Simulation summary

Ba2ZrWO6 (I4/mmm) by r²SCAN+U => calculated energy gap 0.7 eV
SiGe3O8 (P-4, No. 81), +2.4% biaxial strain in the (001) plane by r²SCAN50 => calculated energy gap 10.1 eV
Nb2Mo2CN3 (P3m1, No. 156), at 6 GPa by r2SCAN meta-GGA => calculated energy gap 0.0 eV
Ti3Au5 (P4/mmm, No. 123) by PBEsol+DMFT => calculated energy gap 0.0 eV
Ni3S (Cmcm, No. 63) by r2SCAN meta-GGA => calculated energy gap 0.0 eV
CdO (Fm-3m, No. 225) by PBE0 => calculated energy gap 1.6 eV; vs observed: optical gap 2.5 eV (direct)
cubic GeTe (Fm-3m), at 2 GPa by SCAN+rVV10 => calculated energy gap 0.0 eV; vs observed: GeTe (R3m) at ambient pressure: optical gap 0.5 eV
Sr4V2O4(Se2O5)(SeO3)4 (Fdd2, No. 43) by r²SCAN0 => calculated energy gap 5.2 eV; vs observed: band gap 2.66 eV (powder, UV-vis diffuse reflectance)
Ag2TeCl6 (R-3) by MGGAC => calculated energy gap 2.8 eV
In5B2NSb6 (R3m) by HSE06 hybrid DFT => calculated energy gap 0.0 eV
Bi2VSbO8 (P2/c, No. 13), 2 + 2 superlattice by HSE06 hybrid DFT => calculated energy gap 3.6 eV
Pd4Cu3Ge (I4/mmm), +1.2% biaxial strain in the (001) plane by DFT (PBEsol) => calculated energy gap 0.0 eV
W3GaC2 (P63/mmc, No. 194) by HSE06 hybrid DFT => calculated energy gap 0.0 eV
Dy3CoGaSe7 (P63, No. 173) by HSE06 hybrid DFT (remark: 4f levels left out) => calculated energy gap 2.3 eV
cubic Sr2CaWO6 by GW (G0W0 from r²SCAN) => calculated energy gap 4.9 eV; vs observed: Sr2CaWO6 (P21/c): optical gap 3.6 eV (at room temperature, from the onset of optical absorption)
Na4P3 (Cmcm, No. 63) by r2SCAN meta-GGA => calculated energy gap 0.0 eV